DFT results

Within r2SCAN+U+rVV10, monoclinic PuVCl5 in P21/m is found to have a largest spin moment within a sphere of 4.68 μB.

Within r2SCAN meta-GGA, tetragonal FeZn2Ga in I4/mmm is found to have a largest spin moment within a sphere of 2.25 μB.

tetragonal NbVIr2 in P4/mmm was studied in r2SCAN meta-GGA, where its largest spin moment within a sphere equals 0.82 μB.

hexagonal CeAuGe in P63mc was studied in r2SCAN meta-GGA, where its largest spin moment within a sphere equals 1.02 μB and its best other order less best altermagnet equals -3.7 meV per magnetic atom. Measurements on it find an ordered moment of 1.1 μB (for Ce, neutron powder diffraction).

Within r2SCAN meta-GGA, monoclinic Na4FeU3N8 in C2/m is found to have a largest spin moment within a sphere of 3.29 μB.

Within r2SCAN meta-GGA, tetragonal HfMn2Ga4 in I4/mmm is found to have a largest spin moment within a sphere of 3.26 μB.

BiRuO4 in Pc was studied in r2SCAN meta-GGA, where its largest spin moment within a sphere equals 1.20 μB and its best other order less best altermagnet equals -26 meV per magnetic atom.

Within r2SCAN+rVV10, monoclinic CrSnS2 in P21/m is found to have a largest spin moment within a sphere of 2.64 μB.

monoclinic MgCoP4O12 in C2/c was studied in r2SCAN+U, where its largest spin moment within a sphere equals 2.63 μB, its mean spin splitting in the top 1 eV of filled states equals 0.010 eV, its mean spin splitting in the bottom 1 eV of empty states equals 0.005 eV and its best other order less best altermagnet equals 0.0 meV per magnetic atom.

Within r2SCAN meta-GGA, tetragonal Mn2AuGa in P4/mmm is found to have a largest spin moment within a sphere of 3.94 μB and a best other order less best altermagnet of -187 meV per magnetic atom.

triclinic V6ZnGa2 in P-1 was studied in r2SCAN meta-GGA, where its largest spin moment within a sphere equals 1.33 μB.

tetragonal HfTiMoO6 in P42nm was studied in r2SCAN+U, where its largest spin moment within a sphere equals 1.12 μB and its best other order less best altermagnet equals -3.9 meV per magnetic atom.